compound & symmetry & case & experiment & method & remark & result \\
\hline
ordered Mg₀.₂₅Zn₀.₇₅S & P-43m & N dopant on a S site, growth conditions most conducive to defect formation & - & r2SCAN with HSE06 band edges & - & defect formation energy of the +2 charge state for EF at the valence band edge 2.51 eV; defect formation energy of the 0 charge state for EF at the valence band edge 2.64 eV; defect formation energy of the -1 charge state for EF at the valence band edge 3.42 eV \\
zinc-blende BN & - & biaxial ε∥ = -1%, (111) plane & unstrained BN (zinc blende (cubic), F-43m): highest zone-centre phonon 1056 cm⁻¹ (Raman scattering) & DFT (PBEsol) & without LO-TO splitting & maximum zone-center phonon frequency (no LO-TO splitting) 1081 cm⁻¹ \\
HfSc₂Cu & P4/mmm & - & - & BEEF-vdW & - & ΔEf -0.11 eV/atom \\
ordered Cd₀.₅Zn₀.₅Te₀.₅Se₀.₅ & R3m & - & - & r2SCAN and r2SCAN+rVV10 & - & ε(0) 10.1 \\
TeSe₂ & C2 & - & - & optPBE-vdW & doubtful: it relaxed to a cell whose proportions differ from the given one's by over 8% & cell volume per atom 29.9 A^3/atom \\
Ca3SiO & Pm-3m & - & Ca3SiO (Pnma): band gap 0.87 eV (powder, diffuse reflectance) & HSE06 hybrid DFT & - & computed electronic band gap 0.47 eV \\
La₃SbPO & P2₁/m & - & - & r2SCAN+rVV10 & - & density of states at the Fermi energy including spin-orbit interaction 0.42 per eV per atom \\
Na₂Pb₃CeSe₆ & C2/m & - & - & r2SCAN+rVV10 & - & electron occupation of the 6s subshell per lead atom 1.9; occupied Pb 6s band center relative to the valence band maximum -6.99 eV; electron occupation of the 6p subshell per lead atom 1.6; electron occupation of the 5d subshell per cerium atom 2.1; electron occupation of the 4f subshell per cerium atom 1.1; occupied Ce 4f band center relative to the valence band maximum -0.91 eV \\